Simulation summary

compound, space group, system, experiment, functional, remark, computed band gap [eV]
FrLiHgSe₂, I4̄m2, -, -, DD-r2SCANH, -, 2.04
Hf2PtSe4Te2, Cm, -, -, HSE06+D3(BJ), -, 0.72
FeNi₂Te₄, C2/m, (001) plane strained biaxially by +3%, -, PBEsol+DMFT, -, 0.00
KTlBa₂Br₆, R3, keeping the KTlPb₂Br₆ lattice, -, HSE, -, 5.03
ordered In₀.₂₅Al₀.₇₅Sb, P3m1, -, -, HSE, -, 1.18
ZnZrF₆, R3̄, -, -, HSE, -, 8.52
KAuS₂, P4/mbm, -, -, r²SCAN, -, 1.26
ZnIr₂S₄, Fd3̄m, keeping the ZnIr₂Se₄ lattice, -, DFT-LDA, -, 0.66
ZrPd₂Cd, Fm3̄m, -, -, r²SCAN, -, 0.00
RbLiPuTe₃, Cmcm, -, -, r2SCAN+rVV10, -, 0.21
Cr₃C₂, P4/mbm, (110) plane strained biaxially by +0.5%, "unstrained Cr3C2 (Pnma): band gap 0 eV (metallic, no gap)", r²SCAN, -, 0.00
Cs3Ca2H7, I4/mmm, -, -, HSE, -, 4.10
tetragonal Ca₃Mn₂O₇, -, -, "Ca3Mn2O7 (Cmc21): band gap 1.29 eV (polycrystal, 295 K, diffuse reflectance)", GW (G0W0@r2SCAN), -, 2.90
Sr₅PbP₂, I4/mcm, -, -, HSE, -, 0.00
RbCON₄H, P1̄, -, -, HSE, -, 5.21
Zn₂PdO₄, P4₁22, -, -, HSE, -, 2.89
C10H8BrN3O2, P-1, -, -, HSE, -, 3.35
Ba₂Ca₃Al₅Sn, P6̄m2, -, -, r²SCAN, -, 0.00
Nd₂ZnSi₃, P6/mmm, -, -, r²SCAN, 4f levels left out, 0.00
KMoBr6, C2/c, -, -, HSE, -, 0.87
Mg2Ni3O8, C2/m, -, -, HSE, -, 2.58
α-Zn₂V₂O₇, -, "[010], [100] shear strain component = +1.5%", -, HISS, -, 4.68
Rb₂SnSb₂Se₆, P3̄, -, -, r2SCAN+rVV10, -, 0.95
Mg₂Fe₂Re₂O₉, P3̄c1, -, -, HSE, -, 1.84
Ge5SSe3Te, I4mm, -, -, r²SCAN, -, 0.34
Ga₀.₃₆₉Al₀.₆₃₁P, F4̄3m, randomly mixed alloy, -, HSE, -, 2.27
ZnSiS3, P42/mnm, start: r²SCAN, -, GW (G0W0@r2SCAN), -, 4.76
Pd₃Au₂H, Imm2, -, -, r²SCAN, -, 0.00
Mg₂ZnN₂, C2/m, -, -, optB88-vdW, -, 0.79
EuBN₂, R3̄c, -, -, HSE, -, 1.60
SrW₃, P3̄m1, -, -, r²SCAN, -, 0.00
Ti₃Ni₄As₄, Pm, -, -, HSE, -, 0.00